DFT results

r2SCAN meta-GGA predicts that KFe2As2 in I4/mmm has a theoretical density of 4.61 g/cm3 and a crystal binding energy relative to isolated atoms of 3.58 eV per atom.
DFT-LDA predicts that lead cadmium titanium oxide (PbCd5Ti7O20) in P1 has a theoretical density of 6.62 g/cm3.
DFT (PBEsol) predicts that perovskite KVF3 in Pm-3m (remark: not the ground state) has a theoretical density of 3.520 g/cm3, a mean nearest-neighbour distance of 2.225 angstrom, a unit cell dimension a of 4.109 angstrom and an avg. NN distance at the V site (6 neighbors) of 2.054 angstrom. As measured, KVF3 (Pm-3m) has a = 4.131 Å (diffraction).
DFT (PBE) predicts that manganese hafnium tantalum oxide (MnHfTaO6) in P42nm has a theoretical density of 7.91 g/cm3, a formation energy with respect to competing phases of 47 meV atom⁻¹ and a crystal binding energy relative to isolated atoms of 6.80 eV per atom.
r2SCAN meta-GGA gives cesium rhodium arsenide (CsRh2As2) in I4/mmm a theoretical density of 6.76 g/cm3, a formation energy with respect to competing phases of -142 meV atom⁻¹, a crystal binding energy relative to isolated atoms of 4.19 eV per atom and a Fermi-level density of states of 0.29 per eV per atom.
r2SCAN meta-GGA predicts that ZrCd3 intermetallic in Pm-3m has a theoretical density of 8.42 g/cm3, a formation energy with respect to competing phases of -19 meV atom⁻¹, a crystal binding energy relative to isolated atoms of 2.36 eV per atom and a Fermi-level density of states of 0.73 per eV per atom.
r2SCAN meta-GGA predicts that NiRuGa2 intermetallic in Fm-3m has a theoretical density of 9.73 g/cm3, a crystal binding energy relative to isolated atoms of 4.50 eV per atom and a Fermi-level density of states of 0.44 per eV per atom.
r2SCAN+rVV10 gives marcasite FeTe2 in Pnnm a theoretical density of 8.24 g/cm3 and a crystal binding energy relative to isolated atoms of 3.41 eV per atom. As measured, it has a density of 8.067 g/cm³ (frohbergite, calculated from X-ray cell) and a cohesive energy of 3.02 eV per atom (atomization enthalpy at 298 K, from formation enthalpy).
r2SCAN+rVV10 gives Ba3MnO4 in R-3c a theoretical density of 5.91 g/cm3 and a crystal binding energy relative to isolated atoms of 5.28 eV per atom.
r2SCAN meta-GGA predicts that potassium thallium molybdenum fluoride (KTl2MoF6) in Fm-3m has a theoretical density of 5.92 g/cm3, a formation energy with respect to competing phases of 5 meV atom⁻¹ and a crystal binding energy relative to isolated atoms of 4.03 eV per atom. When it is measured, the density is 6 g/cm³ (elpasolite, powder).
DFT (PBE) gives Ir2NbAl intermetallic in P63/mmc a theoretical density of 13.05 g/cm3, a formation energy with respect to competing phases of 82 meV atom⁻¹, a crystal binding energy relative to isolated atoms of 6.92 eV per atom and a Fermi-level density of states of 0.57 per eV per atom.
r2SCAN meta-GGA gives tetragonal thallium indium telluride a theoretical density of 6.99 g/cm3 and a formation energy with respect to competing phases of -76 meV atom⁻¹.
r2SCAN meta-GGA predicts that NdBO3 in Pnma has a theoretical density of 5.74 g/cm3 and a formation energy with respect to competing phases of -82 meV atom⁻¹.
r2SCAN meta-GGA gives cobaltous sulfide in F-43m (nonmagnetic calculation) a theoretical density of 5.06 g/cm3, a crystal binding energy relative to isolated atoms of 4.12 eV per atom and a Fermi-level density of states of 1.125 per eV per atom. Measurements on CoS (P63/mmc) find a cohesive energy of 805 kJ/mol, or 4.17 eV per atom (heats of formation). Measurements on CoS (amorphous) find a density of 5.45 g/cm³.
r2SCAN meta-GGA gives strontium palladium arsenide (SrPd2As2) in P4/mmm a theoretical density of 7.40 g/cm3, a formation energy with respect to competing phases of 18 meV atom⁻¹, a crystal binding energy relative to isolated atoms of 3.97 eV per atom and a Fermi-level density of states of 0.26 per eV per atom.
r2SCAN+rVV10 gives NdCdOBr3 in P-3m1 a theoretical density of 5.47 g/cm3 and a formation energy with respect to competing phases of 37 meV atom⁻¹.
r2SCAN meta-GGA gives indium niobium oxide (InNbO3) in R3m a theoretical density of 6.19 g/cm3, a formation energy with respect to competing phases of 180 meV atom⁻¹ and a crystal binding energy relative to isolated atoms of 5.64 eV per atom.
r2SCAN meta-GGA predicts that AcCmO3 in Pnma has a theoretical density of 10.12 g/cm3, a formation energy with respect to competing phases of 32 meV atom⁻¹ and a crystal binding energy relative to isolated atoms of 6.68 eV per atom.
r2SCAN+rVV10 gives diamminenickel(II) iodide in P2/m a theoretical density of 3.76 g/cm3, a formation energy with respect to competing phases of -22 meV atom⁻¹ and a crystal binding energy relative to isolated atoms of 3.31 eV per atom.
r2SCAN meta-GGA predicts that sodium tungsten oxide (Na4WO5) in I4 has a theoretical density of 4.76 g/cm3, a formation energy with respect to competing phases of 26 meV atom⁻¹ and a crystal binding energy relative to isolated atoms of 4.80 eV per atom.
r2SCAN+rVV10 predicts that alpha-CsCl in Pm-3m has a theoretical density of 4.10 g/cm3, a formation energy with respect to competing phases of -361 meV atom⁻¹ and a crystal binding energy relative to isolated atoms of 3.39 eV per atom. When CsCl (Pm-3m) is measured, the density is 3.988 g/cm³ (CsCl type) and the cohesive energy is 3.27 eV per atom.
r2SCAN+rVV10 gives Ba2Cd3Al intermetallic in P63/mmc a theoretical density of 6.25 g/cm3, a formation energy with respect to competing phases of 31 meV atom⁻¹, a crystal binding energy relative to isolated atoms of 2.35 eV per atom and a Fermi-level density of states of 0.56 per eV per atom.
r2SCAN+rVV10 gives mercury niobium chloride (Hg2NbCl7) in Cc a theoretical density of 4.63 g/cm3, a formation energy with respect to competing phases of 17 meV atom⁻¹ and a crystal binding energy relative to isolated atoms of 2.97 eV per atom.
r2SCAN meta-GGA gives KGd5S6 in C2/m a theoretical density of 6.18 g/cm3, a formation energy with respect to competing phases of 46 meV atom⁻¹, a crystal binding energy relative to isolated atoms of 5.41 eV per atom and a Fermi-level density of states of 0.45 per eV per atom.
r2SCAN meta-GGA predicts that BaPd5Al3 in Cmcm has a theoretical density of 7.32 g/cm3, a formation energy with respect to competing phases of 81 meV atom⁻¹, a crystal binding energy relative to isolated atoms of 4.45 eV per atom and a Fermi-level density of states of 0.42 per eV per atom.
r2SCAN meta-GGA predicts that platinum tin silicide (Pt2SnSi) in P21/m has a theoretical density of 12.59 g/cm3, a formation energy with respect to competing phases of 50 meV atom⁻¹, a crystal binding energy relative to isolated atoms of 5.42 eV per atom and a Fermi-level density of states of 0.34 per eV per atom.
r2SCAN meta-GGA predicts that LiBC3 in Fmmm has a theoretical density of 2.07 g/cm3, a formation energy with respect to competing phases of 46 meV atom⁻¹, a crystal binding energy relative to isolated atoms of 6.34 eV per atom and a Fermi-level density of states of 0.027 per eV per atom.
r2SCAN meta-GGA gives Heusler Fe2CrSi a theoretical density of 7.43 g/cm3 and a crystal binding energy relative to isolated atoms of 4.45 eV per atom.
r2SCAN meta-GGA gives Pd6TlAl intermetallic in P4/mmm a theoretical density of 11.62 g/cm3, a crystal binding energy relative to isolated atoms of 4.21 eV per atom and a Fermi-level density of states of 0.36 per eV per atom.
r2SCAN+U gives CrVO4-type titanium(III) orthophosphate in Cmcm a theoretical density of 3.50 g/cm3 and a formation energy with respect to competing phases of -46 meV atom⁻¹.
r2SCAN+rVV10 predicts that barium strontium aluminum telluride (BaSrAl8Te14) in P1 has a theoretical density of 4.60 g/cm3, a formation energy with respect to competing phases of 37 meV atom⁻¹ and a crystal binding energy relative to isolated atoms of 3.67 eV per atom.
r2SCAN meta-GGA gives BeHPO4·5H2O in P1 a theoretical density of 1.85 g/cm3, a formation energy with respect to competing phases of 21 meV atom⁻¹ and a crystal binding energy relative to isolated atoms of 4.08 eV per atom.